| Formula | Space group | System | Functional | Result | experiment |
|---|---|---|---|---|---|
| RhTaO4 | I41md | temperature: 300 | Boltzmann equation in PET-MAD, on a structure that the potential relaxed and DFT didn't | average lattice thermal conductivity at 300 K from the Boltzmann transport equation with a machine-learned potential 15.44 W/mK; lattice thermal conductivity (LTC) along the highest-LTC direction, MLFF-based BTE, 300 K 17.53 W/mK; κ<sub>L</sub> along the lowest-κ direction at 300 K (MLIP, BTE) 14.4 W/mK; MLIP-based Boltzmann-transport lattice thermal conductivity anisotropy (highest/lowest direction) at 300 K 1.22; isotopically pure mean κ<sub>L</sub> at 300 K (MLIP, BTE) 15.46 W/mK; average phonon broadening relative to mode frequency at 300 K from the BTE with a machine-learning force field 1.0 % | - |
| AgCu<sub>2</sub>PSe<sub>4</sub> | Pmn2<sub>1</sub>, no. 31 | temperature: 300 | Boltzmann equation in PET-MAD, on a structure that the potential relaxed and DFT didn't | average lattice thermal conductivity at 300 K from the Boltzmann transport equation with a machine-learned potential 0.59 W/mK; lattice thermal conductivity (LTC) along the highest-LTC direction, MLFF-based BTE, 300 K 0.64 W/mK; κ<sub>L</sub> along the lowest-κ direction at 300 K (MLIP, BTE) 0.53 W/mK; MLIP-based Boltzmann-transport lattice thermal conductivity anisotropy (highest/lowest direction) at 300 K 1.22; isotopically pure mean κ<sub>L</sub> at 300 K (MLIP, BTE) 0.59 W/mK; average phonon broadening relative to mode frequency at 300 K from the BTE with a machine-learning force field 6.9 % | - |
| Na<sub>2</sub>Ca<sub>5</sub>I<sub>12</sub> | P-1, no. 2 | temperature: 300 | Boltzmann equation in PET-MAD, on a structure that the potential relaxed and DFT didn't | average lattice thermal conductivity at 300 K from the Boltzmann transport equation with a machine-learned potential 0.43 W/mK; lattice thermal conductivity (LTC) along the highest-LTC direction, MLFF-based BTE, 300 K 0.59 W/mK; κ<sub>L</sub> along the lowest-κ direction at 300 K (MLIP, BTE) 0.21 W/mK; MLIP-based Boltzmann-transport lattice thermal conductivity anisotropy (highest/lowest direction) at 300 K 2.78; isotopically pure mean κ<sub>L</sub> at 300 K (MLIP, BTE) 0.43 W/mK; average phonon broadening relative to mode frequency at 300 K from the BTE with a machine-learning force field 5.0 % | - |
| Pb<sub>2</sub>MgWO<sub>6</sub> | Pmn2<sub>1</sub>, no. 31 | temperature: 300 | Boltzmann equation in PET-MAD, on a structure that the potential relaxed and DFT didn't | average lattice thermal conductivity at 300 K from the Boltzmann transport equation with a machine-learned potential 1.37 W/mK; lattice thermal conductivity (LTC) along the highest-LTC direction, MLFF-based BTE, 300 K 1.72 W/mK; κ<sub>L</sub> along the lowest-κ direction at 300 K (MLIP, BTE) 1.10 W/mK; MLIP-based Boltzmann-transport lattice thermal conductivity anisotropy (highest/lowest direction) at 300 K 1.57; isotopically pure mean κ<sub>L</sub> at 300 K (MLIP, BTE) 1.37 W/mK; average phonon broadening relative to mode frequency at 300 K from the BTE with a machine-learning force field 6.3 % | - |
| OsS<sub>2</sub> | Pnnm, no. 58 | temperature: 300 | Boltzmann equation in PET-MAD, on a structure that the potential relaxed and DFT didn't | average lattice thermal conductivity at 300 K from the Boltzmann transport equation with a machine-learned potential 31.01 W/mK; lattice thermal conductivity (LTC) along the highest-LTC direction, MLFF-based BTE, 300 K 39.10 W/mK; κ<sub>L</sub> along the lowest-κ direction at 300 K (MLIP, BTE) 23.83 W/mK; MLIP-based Boltzmann-transport lattice thermal conductivity anisotropy (highest/lowest direction) at 300 K 1.64; isotopically pure mean κ<sub>L</sub> at 300 K (MLIP, BTE) 31.80 W/mK; average phonon broadening relative to mode frequency at 300 K from the BTE with a machine-learning force field 0.6 % | - |
| alpha-NaAlO<sub>2</sub> | - | temperature: 300 | Boltzmann equation in PET-MAD (on a structure that the potential relaxed and DFT didn't) | average lattice thermal conductivity at 300 K from the Boltzmann transport equation with a machine-learned potential 21.60 W/mK; lattice thermal conductivity (LTC) along the highest-LTC direction, MLFF-based BTE, 300 K 26.30 W/mK; κ<sub>L</sub> along the lowest-κ direction at 300 K (MLIP, BTE) 12.2 W/mK; MLIP-based Boltzmann-transport lattice thermal conductivity anisotropy (highest/lowest direction) at 300 K 2.16; isotopically pure mean κ<sub>L</sub> at 300 K (MLIP, BTE) 21.60 W/mK; average phonon broadening relative to mode frequency at 300 K from the BTE with a machine-learning force field 1.1 % | - |
| YAgS2 | P3m1 | temperature: 300 | Boltzmann equation in PET-OMAD (on a structure that the potential relaxed and DFT didn't) | average lattice thermal conductivity at 300 K from the Boltzmann transport equation with a machine-learned potential 1.20 W/mK; lattice thermal conductivity (LTC) along the highest-LTC direction, MLFF-based BTE, 300 K 1.40 W/mK; κ<sub>L</sub> along the lowest-κ direction at 300 K (MLIP, BTE) 0.90 W/mK; MLIP-based Boltzmann-transport lattice thermal conductivity anisotropy (highest/lowest direction) at 300 K 1.62; isotopically pure mean κ<sub>L</sub> at 300 K (MLIP, BTE) 1.20 W/mK; average phonon broadening relative to mode frequency at 300 K from the BTE with a machine-learning force field 6.1 % | - |
| KNi<sub>2</sub>AlO<sub>6</sub> | P-31m, no. 162 | temperature: 300 | Boltzmann equation in PET-MAD, on a structure that the potential relaxed and DFT didn't | average lattice thermal conductivity at 300 K from the Boltzmann transport equation with a machine-learned potential 17.21 W/mK; lattice thermal conductivity (LTC) along the highest-LTC direction, MLFF-based BTE, 300 K 24.36 W/mK; κ<sub>L</sub> along the lowest-κ direction at 300 K (MLIP, BTE) 2.92 W/mK; MLIP-based Boltzmann-transport lattice thermal conductivity anisotropy (highest/lowest direction) at 300 K 8.35; isotopically pure mean κ<sub>L</sub> at 300 K (MLIP, BTE) 17.90 W/mK; average phonon broadening relative to mode frequency at 300 K from the BTE with a machine-learning force field 1.2 % | - |
| Be<sub>2</sub>ZrF<sub>8</sub> | I-4, no. 82 | temperature: 300 | Boltzmann equation in PET-OMAD (on a structure that the potential relaxed and DFT didn't) | average lattice thermal conductivity at 300 K from the Boltzmann transport equation with a machine-learned potential 6.30 W/mK; lattice thermal conductivity (LTC) along the highest-LTC direction, MLFF-based BTE, 300 K 7.10 W/mK; κ<sub>L</sub> along the lowest-κ direction at 300 K (MLIP, BTE) 4.70 W/mK; MLIP-based Boltzmann-transport lattice thermal conductivity anisotropy (highest/lowest direction) at 300 K 1.50; isotopically pure mean κ<sub>L</sub> at 300 K (MLIP, BTE) 6.30 W/mK; average phonon broadening relative to mode frequency at 300 K from the BTE with a machine-learning force field 1.9 % | - |
| Lu<sub>6</sub>MoO<sub>12</sub> | R-3, no. 148 | temperature: 300 | Boltzmann equation in PET-MAD, on a structure that the potential relaxed and DFT didn't | average lattice thermal conductivity at 300 K from the Boltzmann transport equation with a machine-learned potential 2.98 W/mK; lattice thermal conductivity (LTC) along the highest-LTC direction, MLFF-based BTE, 300 K 4.00 W/mK; κ<sub>L</sub> along the lowest-κ direction at 300 K (MLIP, BTE) 2.47 W/mK; MLIP-based Boltzmann-transport lattice thermal conductivity anisotropy (highest/lowest direction) at 300 K 1.62; isotopically pure mean κ<sub>L</sub> at 300 K (MLIP, BTE) 2.98 W/mK; average phonon broadening relative to mode frequency at 300 K from the BTE with a machine-learning force field 3.0 % | - |
| CuCoO<sub>2</sub> | P6<sub>3</sub>/mmc, no. 194 | temperature: 300 | Boltzmann equation in PET-MAD, on a structure that the potential relaxed and DFT didn't | average lattice thermal conductivity at 300 K from the Boltzmann transport equation with a machine-learned potential 104.03 W/mK; lattice thermal conductivity (LTC) along the highest-LTC direction, MLFF-based BTE, 300 K 107.44 W/mK; κ<sub>L</sub> along the lowest-κ direction at 300 K (MLIP, BTE) 97.19 W/mK; MLIP-based Boltzmann-transport lattice thermal conductivity anisotropy (highest/lowest direction) at 300 K 1.11; isotopically pure mean κ<sub>L</sub> at 300 K (MLIP, BTE) 107.58 W/mK; average phonon broadening relative to mode frequency at 300 K from the BTE with a machine-learning force field 1.2 % | - |
| Li<sub>2</sub>TiO<sub>3</sub> | Cmc2<sub>1</sub>, no. 36 | temperature: 300 | Boltzmann equation in PET-MAD, on a structure that the potential relaxed and DFT didn't | average lattice thermal conductivity at 300 K from the Boltzmann transport equation with a machine-learned potential 12.48 W/mK; lattice thermal conductivity (LTC) along the highest-LTC direction, MLFF-based BTE, 300 K 16.60 W/mK; κ<sub>L</sub> along the lowest-κ direction at 300 K (MLIP, BTE) 9.39 W/mK; MLIP-based Boltzmann-transport lattice thermal conductivity anisotropy (highest/lowest direction) at 300 K 1.77; isotopically pure mean κ<sub>L</sub> at 300 K (MLIP, BTE) 12.65 W/mK; average phonon broadening relative to mode frequency at 300 K from the BTE with a machine-learning force field 1.4 % | Li2TiO3 (C2/c): thermal conductivity = 3 W/(m K) (polycrystal, 300 K, laser flash diffusivity and heat capacity) |
| CaZnAsF | R-3m, no. 166 | temperature: 300 | Boltzmann equation in PET-MAD, on a structure that the potential relaxed and DFT didn't | average lattice thermal conductivity at 300 K from the Boltzmann transport equation with a machine-learned potential 2.59 W/mK; lattice thermal conductivity (LTC) along the highest-LTC direction, MLFF-based BTE, 300 K 2.80 W/mK; κ<sub>L</sub> along the lowest-κ direction at 300 K (MLIP, BTE) 2.18 W/mK; MLIP-based Boltzmann-transport lattice thermal conductivity anisotropy (highest/lowest direction) at 300 K 1.28; isotopically pure mean κ<sub>L</sub> at 300 K (MLIP, BTE) 2.61 W/mK; average phonon broadening relative to mode frequency at 300 K from the BTE with a machine-learning force field 4.2 % | - |
| La<sub>2</sub>TeF<sub>4</sub> | R-3m, no. 166 | temperature: 300 | Boltzmann equation in PET-MAD, on a structure that the potential relaxed and DFT didn't | average lattice thermal conductivity at 300 K from the Boltzmann transport equation with a machine-learned potential 2.79 W/mK; lattice thermal conductivity (LTC) along the highest-LTC direction, MLFF-based BTE, 300 K 2.99 W/mK; κ<sub>L</sub> along the lowest-κ direction at 300 K (MLIP, BTE) 2.40 W/mK; MLIP-based Boltzmann-transport lattice thermal conductivity anisotropy (highest/lowest direction) at 300 K 1.25; isotopically pure mean κ<sub>L</sub> at 300 K (MLIP, BTE) 2.81 W/mK; average phonon broadening relative to mode frequency at 300 K from the BTE with a machine-learning force field 3.5 % | - |
| LiSi<sub>6</sub>As<sub>3</sub> | Cc, no. 9 | temperature: 300, grain: 50 | Boltzmann equation in PET-MAD, on a structure that the potential relaxed and DFT didn't | average lattice thermal conductivity at 300 K from the Boltzmann transport equation with a machine-learned potential 16.17 W/mK; isotopically pure mean κ<sub>L</sub> at 300 K (MLIP, BTE) 16.31 W/mK; average phonon broadening relative to mode frequency at 300 K from the BTE with a machine-learning force field 0.5 %; relative weight of the Wigner coherence term in κ<sub>lat</sub> at 300 K (BTE with an ML interatomic potential) 1 %; four-phonon scattering fraction for heat-carrying phonons at 300 K (BTE, MLIP) 7 %; MLIP-BTE mean free path Λ<sub>50</sub> at 50% thermal conductivity accumulation at 300 K 238.8 nm | - |
| ZnGaBiTe | R3m, no. 160 | temperature: 300, grain: 50 | Boltzmann equation in PET-MAD (on a structure that the potential relaxed and DFT didn't) | average lattice thermal conductivity at 300 K from the Boltzmann transport equation with a machine-learned potential 13.00 W/mK; lattice thermal conductivity (LTC) along the highest-LTC direction, MLFF-based BTE, 300 K 13.50 W/mK; κ<sub>L</sub> along the lowest-κ direction at 300 K (MLIP, BTE) 12.1 W/mK; MLIP-based Boltzmann-transport lattice thermal conductivity anisotropy (highest/lowest direction) at 300 K 1.12; isotopically pure mean κ<sub>L</sub> at 300 K (MLIP, BTE) 13.30 W/mK; average phonon broadening relative to mode frequency at 300 K from the BTE with a machine-learning force field 0.8 % | - |
| NdLuO<sub>3</sub> | Pnma, no. 62 | temperature: 300 | Boltzmann equation in PET-OMat, on a structure that the potential relaxed and DFT didn't | average lattice thermal conductivity at 300 K from the Boltzmann transport equation with a machine-learned potential 2.43 W/mK; lattice thermal conductivity (LTC) along the highest-LTC direction, MLFF-based BTE, 300 K 2.80 W/mK; κ<sub>L</sub> along the lowest-κ direction at 300 K (MLIP, BTE) 2.16 W/mK; MLIP-based Boltzmann-transport lattice thermal conductivity anisotropy (highest/lowest direction) at 300 K 1.29; isotopically pure mean κ<sub>L</sub> at 300 K (MLIP, BTE) 2.44 W/mK; average phonon broadening relative to mode frequency at 300 K from the BTE with a machine-learning force field 5.4 % | - |
| SrBeF<sub>4</sub> | Pna2<sub>1</sub>, no. 33 | temperature: 300 | Boltzmann equation in PET-MAD, on a structure that the potential relaxed and DFT didn't | average lattice thermal conductivity at 300 K from the Boltzmann transport equation with a machine-learned potential 1.04 W/mK; lattice thermal conductivity (LTC) along the highest-LTC direction, MLFF-based BTE, 300 K 1.17 W/mK; κ<sub>L</sub> along the lowest-κ direction at 300 K (MLIP, BTE) 0.89 W/mK; MLIP-based Boltzmann-transport lattice thermal conductivity anisotropy (highest/lowest direction) at 300 K 1.32; isotopically pure mean κ<sub>L</sub> at 300 K (MLIP, BTE) 1.04 W/mK; average phonon broadening relative to mode frequency at 300 K from the BTE with a machine-learning force field 6.4 % | - |
| SrZnF4 | I41/a | temperature: 300 | Boltzmann equation in PET-MAD, on a structure that the potential relaxed and DFT didn't | average lattice thermal conductivity at 300 K from the Boltzmann transport equation with a machine-learned potential 1.45 W/mK; lattice thermal conductivity (LTC) along the highest-LTC direction, MLFF-based BTE, 300 K 1.58 W/mK; κ<sub>L</sub> along the lowest-κ direction at 300 K (MLIP, BTE) 1.18 W/mK; MLIP-based Boltzmann-transport lattice thermal conductivity anisotropy (highest/lowest direction) at 300 K 1.33; isotopically pure mean κ<sub>L</sub> at 300 K (MLIP, BTE) 1.45 W/mK; average phonon broadening relative to mode frequency at 300 K from the BTE with a machine-learning force field 7.4 % | - |
| Ba2CeO4 | Pbam | temperature: 300 | Boltzmann equation in PET-OMat, on a structure that the potential relaxed and DFT didn't | average lattice thermal conductivity at 300 K from the Boltzmann transport equation with a machine-learned potential 3.45 W/mK; lattice thermal conductivity (LTC) along the highest-LTC direction, MLFF-based BTE, 300 K 4.33 W/mK; κ<sub>L</sub> along the lowest-κ direction at 300 K (MLIP, BTE) 2.98 W/mK; MLIP-based Boltzmann-transport lattice thermal conductivity anisotropy (highest/lowest direction) at 300 K 1.45; isotopically pure mean κ<sub>L</sub> at 300 K (MLIP, BTE) 3.46 W/mK; average phonon broadening relative to mode frequency at 300 K from the BTE with a machine-learning force field 4.1 % | - |
| GeRuTe | Pmn2<sub>1</sub>, no. 31 | temperature: 300 | Boltzmann equation in PET-MAD, on a structure that the potential relaxed and DFT didn't | average lattice thermal conductivity at 300 K from the Boltzmann transport equation with a machine-learned potential 15.37 W/mK; lattice thermal conductivity (LTC) along the highest-LTC direction, MLFF-based BTE, 300 K 17.08 W/mK; κ<sub>L</sub> along the lowest-κ direction at 300 K (MLIP, BTE) 14.01 W/mK; MLIP-based Boltzmann-transport lattice thermal conductivity anisotropy (highest/lowest direction) at 300 K 1.22; isotopically pure mean κ<sub>L</sub> at 300 K (MLIP, BTE) 17.11 W/mK; average phonon broadening relative to mode frequency at 300 K from the BTE with a machine-learning force field 0.5 % | - |
| Rb<sub>4</sub>Al<sub>3</sub>Ti<sub>3</sub>O<sub>12</sub>Br | P-43n, no. 218 | temperature: 300 | Boltzmann equation in PET-MAD, on a structure that the potential relaxed and DFT didn't | average lattice thermal conductivity at 300 K from the Boltzmann transport equation with a machine-learned potential 1.27 W/mK; lattice thermal conductivity (LTC) along the highest-LTC direction, MLFF-based BTE, 300 K 1.27 W/mK; κ<sub>L</sub> along the lowest-κ direction at 300 K (MLIP, BTE) 1.27 W/mK; MLIP-based Boltzmann-transport lattice thermal conductivity anisotropy (highest/lowest direction) at 300 K 1.00; isotopically pure mean κ<sub>L</sub> at 300 K (MLIP, BTE) 1.27 W/mK; average phonon broadening relative to mode frequency at 300 K from the BTE with a machine-learning force field 4.5 % | - |
| 3R-CuRhO<sub>2</sub> | - | temperature: 300 | Boltzmann equation in PET-MAD (on a structure that the potential relaxed and DFT didn't) | average lattice thermal conductivity at 300 K from the Boltzmann transport equation with a machine-learned potential 53.40 W/mK; lattice thermal conductivity (LTC) along the highest-LTC direction, MLFF-based BTE, 300 K 53.90 W/mK; κ<sub>L</sub> along the lowest-κ direction at 300 K (MLIP, BTE) 53.2 W/mK; MLIP-based Boltzmann-transport lattice thermal conductivity anisotropy (highest/lowest direction) at 300 K 1.01; isotopically pure mean κ<sub>L</sub> at 300 K (MLIP, BTE) 54.50 W/mK; average phonon broadening relative to mode frequency at 300 K from the BTE with a machine-learning force field 2.8 % | - |
| Bi2ScSe4Br | C2/m | temperature: 300 | Boltzmann equation in PET-MAD, on a structure that the potential relaxed and DFT didn't | average lattice thermal conductivity at 300 K from the Boltzmann transport equation with a machine-learned potential 0.98 W/mK; lattice thermal conductivity (LTC) along the highest-LTC direction, MLFF-based BTE, 300 K 1.75 W/mK; κ<sub>L</sub> along the lowest-κ direction at 300 K (MLIP, BTE) 0.37 W/mK; MLIP-based Boltzmann-transport lattice thermal conductivity anisotropy (highest/lowest direction) at 300 K 4.79; isotopically pure mean κ<sub>L</sub> at 300 K (MLIP, BTE) 0.99 W/mK; average phonon broadening relative to mode frequency at 300 K from the BTE with a machine-learning force field 3.1 % | - |